Computed values

Formula & Space group & Case & Theory & Remark & Result & measured \\
\hline
WSi2 on Si(001), with segregated Ga & - & - & r²SCAN & - & interfacial energy per unit area (γ_int) 1.64 J m-2 & - \\
BaCu2GeS4 & P3121 & H interstitial defect, under the most favorable growth conditions for the defect & r²SCAN with HSE06 band edges & further charges may be stable & defect formation energy with EF halfway between the VBM and CBM 1.70 eV & - \\
Mg2TiAu3 & P4/mmm & (110) slab, 8.9 Å thick film & MS-PBEl & doubtful & spin polarization near the Fermi level 12.10 % & - \\
2H-tungsten disulphide & P63/mmc & O interstitial defect, under the most favorable growth conditions for the defect & r²SCAN+rVV10 with HSE06 band edges & further charges may be stable & E_f(q = 0, EF = E_VBM) 2.05 eV & - \\
Mn2TeSe3 & P-3m1 & - & r²SCAN+rVV10 & - & minimum manganese–selenium bond distance d_min 2.49 Å; minimum manganese–tellurium bond distance d_min 2.70 Å & - \\
Li2Ni3F8 & C2/m & - & r²SCAN+U & - & calculated smallest valence-to-conduction band separation at the same k-point 4.96 eV & - \\
TbPdTl & P-62m & - & r²SCAN & - & volume 22.1 Å^3/atom & volume 21.80 Å³/atom (diffraction) \\
Sc2Pt3Al9 & C2/c & - & r²SCAN & - & minimum platinum–aluminum bond distance d_min 2.49 Å; minimum scandium–aluminum bond distance d_min 2.95 Å & - \\
Rb2SrCl4 & Pbam & - & r²SCAN+rVV10 & - & mean Rb Bader volume 27.5 Å^3; mean Sr Bader volume 19.1 Å^3; mean Cl Bader volume 36.9 Å^3 & - \\
Cu2HgSnTe4 & I-42m & - & PBEsol & - & net spin moment 0.00 μ_B/atom & - \\
magnesium indium sulfide & Fd-3m & - & Boltzmann equation in r²SCAN & - & Wigner coherence term as a fraction of the total lattice thermal conductivity at 300 K (r2SCAN, Boltzmann transport) 6.00 %; κL anisotropy (max/min) at 300 K from the r²SCAN phonon BTE 1.00; r2SCAN BTE phonon thermal conductivity κph in the direction of poorest heat conduction at 300 K 6.68 W/m·K; mean ratio of phonon line width to phonon frequency at 300 K (DFT-BTE, r2SCAN) 2.10 %; orientation-averaged phonon thermal conductivity at 300 K from r²SCAN Boltzmann transport calculations 6.68 W/m·K; average lattice thermal conductivity at 300 K for a grain size of 20 nm (r2SCAN) 1.84 W/m·K & - \\
lanthanum scandate & R-3c & lattice parameters set to LaAlO3 values & r²SCAN & - & directional harmonic mean hole mass ⟨1/mh*⟩⁻¹ 0.795 m0 & - \\
La6SbP2Te3 & C2/m & - & r²SCAN+rVV10 & - & minimum lanthanum–phosphorus bond distance d_min 2.98 Å; minimum lanthanum–antimony bond distance d_min 3.16 Å; minimum lanthanum–tellurium bond distance d_min 3.20 Å & - \\
La2ZrAg & P4/mmm & - & r²SCAN & - & ⟨q_Bader⟩(La) 0.82 e; ⟨q_Bader⟩(Zr) -0.60 e; ⟨q_Bader⟩(Ag) -1.04 e & - \\
Au7Ag2In2 & Immm & - & MACE-MPA-0 (machine-learned potential) & - & compression modulus 94 GPa & - \\
TiV2O7 & Pa-3 & - & r²SCAN & - & compression modulus 68 GPa & - \\